compound & method & cell volume \\
\hline
C11H8BrN3O (P-1, Z = 2, 173 K, diffraction) & experiment & 518.5 Å³, or 10.80 Å³ per atom \\
SmZn12 (I4/mmm, Z = 2) & experiment & 415.6 Å³, or 15.98 Å³ per atom \\
CeCoIn5 (tetragonal, P4/mmm, 7 atoms per cell) & experiment & 160.7 Å³, or 22.95 Å³ per atom \\
C7H5ClN4 (P-1, Z = 2, 296 K, diffraction) & experiment & 400.3 Å³, or 11.77 Å³ per atom \\